DFT results

Crystal & Space group & Case & Theory & V/N [Å3/atom] & experiment \\
\hline
RbC₈ & Fddd, no. 70 & - & DFT-r2SCAN & 13 & - \\
Zr₂PtCu & P2₁/m, no. 11 & - & DFT-r2SCAN & 18 & - \\
Ag₃P₁₁ & Cm, no. 8 & - & DFT-r2SCAN & 21 & volume = 20.31 Å³/atom (diffraction) \\
hexagonal La2O3 & P-3m1 & +1% uniaxial strain along [11-20] & PET-OMat-S (machine-learned potential) & 17 & unstrained La2O3 (Ia-3): volume = 18.62 Å³/atom (diffraction) \\
Eu2O2Se & P-3m1 & -2% uniaxial strain along [11-20] & DFT-PBEsol & 18 & - \\
Ca₂MnSe₃ & Pnma, no. 62 & - & DFT-r2SCAN & 25 & - \\
Cu₅Zn₂Ga₂ & C2/m, no. 12 & - & DFT-r2SCAN & 13 & - \\
BaCaAg2Te2F2 & P4mm & - & DFT-PBEsol & 22 & - \\
ZrTa₅C₂ & P4/mmm, no. 123 & - & DFT-r2SCAN & 16 & - \\
Sr₂ZrIrO₆ & C2/m, no. 12 & - & SevenNet-l3i5 (machine-learned potential) & 13 & - \\
NaLiTe & P4/nmm, no. 129 & - & DFT-PBEsol & 24 & NaLiTe (Pnma): volume = 25.07 Å³/atom (diffraction) \\
AuHgIn & R3̄m, no. 166 & - & DFT-r2SCAN & 24 & - \\